Task: estimate the r2SCAN+U result for AgCuO4Pt (space group Imma).
Answer: spin polarization at the Fermi level 84 %

Q: What does r2SCAN+U+rVV10 give for beta-Br3Ti?
A: The shear modulus is 9.1 GPa, the E is 22.5 GPa, the Poisson's ratio (μ) is 0.24, the theoretical density is 4.12 g/cm³, the inverse volume compressibility is 13.4 GPa and the universal elastic anisotropy (AU) is 2.2.
In the lab, Br3Ti (phase not stated) shows a density of 4.24 g/cm³ (293 K, pycnometry).

Q: What does MACE-MPA-0 (machine-learned potential) give for Bi2In3P2Tl (space group C2)?
A: The formation energy per atom is 0.0 eV/atom.

Q: What does LAK give for Ba3Cs2O14P4 (space group P212121)?
A: The lattice constant a is 9.044 Å, the unit-cell edge length b is 9.640 Å and the c is 18.842 Å.
In the lab, Ba3Cs2O14P4 (P212121) shows a = 9.017, b = 9.606, c = 18.689 Å (296 K, diffraction, on the paper's own axes).

Task: estimate the r²SCAN result for LaAu4Zn6 (space group P-6m2).
Answer: elastic constant C11 122 GPa, elastic constant C12 96.1 GPa, elastic constant C13 90.6 GPa, elastic constant C33 148 GPa and elastic constant C44 27.1 GPa

Task: estimate the r2SCAN+rVV10 result for Li3PuSc2Te6 (space group C2/m).
Answer: ΔE to next VB (same spin) 0.16 eV

Task: estimate the r2SCAN+rVV10 result for a Pm-3m TbHg(110)/Fm-3m PbSe(110) junction.
Answer: minimum interfacial distance 2.81 Å

Task: estimate the r²SCAN result for Ba2NaS4SiSr2 (space group P-42m).
Answer: theoretical density 3.53 g/cm³, energy relative to competing phases 57 meV/atom and cohesive energy of the solid 4.44 eV/atom

Q: What does r2SCAN+rVV10 give for a P6/mmm YSi2(11-20)/F-43m AlAs(110) junction (remark: this method failed a lab check: work of separation)?
A: The W_sep is 0.66 J/m².

Q: What does r²SCAN give for Ba3Mg4Sr (space group P4/mmm)?
A: The lattice constant a is 4.370 Å, the c is 16.97 Å, the theoretical density is 3.058 g/cm³, the mean nearest-neighbour distance is 3.722 Å, the shortest Ba–neighbor distance in the first coordination shell is 3.775 Å and the largest Ba–ligand distance in the first coordination shell is 4.370 Å.

Q: What does r2SCAN+U give for Fe8MnO16Zn3 (space group P-4m2) (evaluated at temperature T = 300 K)?
A: The κL along a is 18 W/m·K, the b-axis lattice thermal conductivity is 18 W/m·K and the κL,c is 18 W/m·K.

Q: What does r²SCAN give for NiSbF (space group Pmmn)?
A: The abs(CQ) for Sb is 365 MHz, the highest-frequency Sb NQR line is 96.9 MHz, the principal EFG component Vzz at the F site is 18.1 ×10²¹ V/m² and the asymmetry parameter of the electric field gradient at F is 0.08.

Q: What does r2SCAN+U+rVV10 give for Cl8FeGa2 (space group C2/c)?
A: The electron effective mass is 29.00 mₑ.

Q: What does r²SCAN give for B2Pd13 (space group P-1)?
A: The theoretical density is 11.01 g/cm³, the energy relative to competing phases is 17 meV/atom, the cohesive energy of the solid is 4.54 eV/atom and the total density of states (TDOS) at EF is 0.72 per eV per atom.

Task: estimate the r2SCAN+rVV10 result for Ce4S8Tl (space group C2/m).
Answer: Fermi-level density of states g(EF) in the presence of SOC 1.13 per eV per atom

Q: What does r2SCAN+rVV10 give for BaGeS4Sr (space group P21/m)?
A: The calculated minimum direct band gap is 2.95 eV.